Benchmark for C15 NbCr2

Heat capacity at 300 K. Experiment gives 17.464 cal/(mol K) (heat capacity, 298 K) and 17.45 cal/(mol K) (heat capacity, 298 K). Calculations give 70.92 J/(K mol NbCr2) with DFT-PBEsol, 70.62 J/(K mol NbCr2) with PET-OMAD-S (machine-learned potential) and 70.77 J/(K mol NbCr2) with DFT-r2SCAN.

Volume. In the lab it is 14.13 Å³/atom (diffraction). Calculations give 13.51 Å³/atom with DFT-HSE06, 13.72 Å³/atom with rev-vdW-DF2, 13.51 Å³/atom with DFT-PBEsol, 13.96 Å³/atom with DFT-PBE, 13.47 Å³/atom with OFR2, 13.68 Å³/atom with vdW-DF3-opt2, 13.66 Å³/atom with SCAN, 14.36 Å³/atom with LAK, 13.77 Å³/atom with DFT-r2SCAN, 14.14 Å³/atom with rVV10, 14.08 Å³/atom with MACE-MPA-0 (a learned potential that was trained on PBE), at its own relaxed structure and not DFT's, 13.23 Å³/atom with HSEsol, 13.42 Å³/atom with HISS+SOC and 13.52 Å³/atom with SG4.